Calculated properties

Within PET-OMat-S (machine-learned potential), HfZrSi (space group P63/mmc) is found to have a heat of formation of -0.5 eV per atom. A phosphorus-on-carbon substitution (P_C) (site 3 of 7) in Hf2Ta3V2C7 (space group R3m) (4.76% P doping) was studied in DFT-HSE06, where its near-Fermi-level density of states (DOS, window half-width ≈ 0.4 eV) equals 0.238 states/eV per atom. SrTaF7 (space group P21/m) was studied in DFT-r2SCAN, where its static dielectric constant κ equals 8. 3R-tungsten disulfide (space group R3m) (2 GPa) was studied in r2SCAN+D3(BJ), where its lowest zone-center optical phonon frequency (negative if imaginary) equals 304.5 cm-1, its isotropic average of the lattice thermal conductivity tensor at room temperature equals 134.2 W/m·K, its κL (⊥ c, 300 K) equals 197.6 W/m·K, its κph ∥ c at room temperature equals 7.342 W/m·K and its directionally averaged lattice thermal conductivity at room temperature without isotope scattering equals 188.9 W/m·K. Experiment gives WS2 (P63/mmc) at ambient pressure a thermal conductivity of 53 W/(m K) (bilayer), a thermal conductivity of 124 W/(m K) (in the basal plane, 295 K) and a thermal conductivity of 2.9 W/(m K) (along c, 295 K, frequency-domain thermoreflectance). The (211) surface of Ru2NbGe (space group Fm-3m) was studied in DFT-PBEsol, where its work function Φ equals 4.2 eV. ScZrCo10 (space group Pmmm) was studied in DFT-r2SCAN, where its g(EF) equals 0.85 per eV per atom. Within r2SCAN+rVV10 and r2SCAN, Ga2Se3 (space group I41md) (remark: signs depend on the cell's orientation) is found to have an e15 of -0.08 C/m², an e31 of -0.10 C/m² and an e33 of 0.02 C/m². Within DFT-r2SCAN, ThV2Si2C (space group P4/mmm) is found to have a λ at the reflectance dip of 550 nm and a reflectivity at the dip wavelength of 44 %. Zr8Co2Rh (space group C2/m) was studied in DFT-r2SCAN, where its ε1 at 633 nm equals 0.79 and its imaginary permittivity ε″ at 633 nm equals 24. YPtCuSi2 (space group P4/nmm) was studied in DFT-r2SCAN, where its absorption cross section per unit volume of a small sphere in water from 400 to 700 nm equals 19 μm²/μm³ and its absorption cross section per unit volume of a small sphere in water from 700 to 1350 nm equals 8.2 μm²/μm³. KSbF4 (space group Pmmn) was studied in r2SCAN shifted to the HSE06 gap, where its refractive index for 589 nm light polarised parallel to the a-axis equals 1.60, its nb(589 nm) equals 1.60 and its nc(589 nm) equals 1.58. Ni5InTe (space group P4/mmm) was studied in vdW-DF-C09, where its V/N equals 14 Å^3/atom. Within DFT-r2SCAN, CuScSe2 (space group P3m1) is found to have a Pugh's ductility index (B/G) of 2.37, a speed of longitudinal sound waves of 4.74 km s⁻¹, a transverse wave speed cT of 2.46 km s⁻¹, a Debye sound velocity vD of 2.76 km s⁻¹, a Debye characteristic temperature of 298 K and a minimum lattice thermal conductivity of 0.71 W/m·K. LaIrGeSi (space group Cmcm) was studied in DFT-r2SCAN, where its shortest Ir–Ge bond length equals 2.44 angstrom, its shortest Ir–Si bond length equals 2.44 angstrom and its shortest La–Si bond length equals 3.24 angstrom. Within r2SCAN+rVV10, NH4In4IBr4 (space group P21/m) is found to have a calculated minimum direct band gap of 1.54 eV. Within DFT-r2SCAN, Ca2CuGa6 (space group P-3m1) is found to have an EFG tensor eigenvalue Vzz for Ca of 1.17 ×10²¹ V/m², a quadrupole asymmetry parameter for calcium of 0.00, an absolute value of the nuclear quadrupole coupling constant of calcium of 1.16 MHz, a highest zero-field quadrupole resonance frequency of the Ca nuclei of 0.248 MHz, an EFG tensor eigenvalue Vzz for Cu of -0.71 ×10²¹ V/m² and a quadrupole asymmetry parameter for copper of 0.00.